anhydrite (CaSO4): calculated and measured properties

Poisson's ratio: lab: 0.28 (anhydrite) | calculated: PBEsol 0.29; r²SCAN 0.29
Volume: lab: 12.72 Å³/atom (diffraction); 12.73 Å³/atom (diffraction) | calculated: PBEsol 12.64 Å³/atom; r²SCAN0 12.54 Å³/atom; r²SCAN 12.69 Å³/atom; optB88-vdW 12.84 Å³/atom; MACE-MPA-0 (machine-learned potential) 13.19 Å³/atom; SevenNet-0 (machine-learned potential) 13.21 Å³/atom; PET-OMAD-S (machine-learned potential) 12.63 Å³/atom; LDA 12.2 Å³/atom; r²SCAN+D3(BJ)-ATM 12.55 Å³/atom; SevenNet-l3i5 (machine-learned potential) 13.22 Å³/atom; HSE06 12.91 Å³/atom; PBE 13.45 Å³/atom; PET-OMat-S (machine-learned potential) 13.22 Å³/atom; r²SCAN+rVV10 12.49 Å³/atom
Transverse speed of sound: lab: 3.15 km/s (from the bulk and shear moduli); 3.4 km/s (anhydrite); 3.126 km/s (anhydrite); 3.13 km/s (anhydrite, isotropic polycrystalline average) | calculated: PBEsol 3.277 km/s; r²SCAN 3.37 km/s
Heat capacity at 300 K: lab: 99.6 J/(mol K) (heat capacity, anhydrous, 298 K); 97.2 J/(mol K) (heat capacity); 100 J/(mol K) (heat capacity, 298 K) | calculated: PBEsol 101.7 J/(K mol CaSO4)
Formation energy: lab: -1434.5 kJ/mol, or -2.4779 eV/atom (formation enthalpy, 298 K, anhydrous); -1432.7 kJ/mol, or -2.4748 eV/atom (formation enthalpy, 298 K); -1434 kJ/mol, or -2.477 eV/atom (formation enthalpy, high-temperature oxide melt solution calorimetry); -1432.7 kJ/mol, or -2.4748 eV/atom (formation enthalpy, anhydrous, 298 K) | calculated: r²SCAN -2.392 eV/atom; HSEsol -2.394 eV/atom; PBE -2.126 eV/atom; r²SCAN+D3(BJ)-ATM -2.448 eV/atom; PBEsol -2.31 eV/atom; HSE06 -2.294 eV/atom; SevenNet-0 (machine-learned potential) -2.243 eV/atom; r²SCAN0 -2.44 eV/atom; SevenNet-l3i5 (machine-learned potential) -2.204 eV/atom; LDA -2.537 eV/atom; r²SCAN+rVV10 -2.446 eV/atom; MACE-MPA-0 (machine-learned potential) -2.382 eV/atom
Static dielectric constant: lab: 6.3 (anhydrite, logging-tool table value, heading misprinted as farads/m); 5.6; 6.6 (anhydrite) | calculated: r²SCAN 6.64; PBEsol 7.125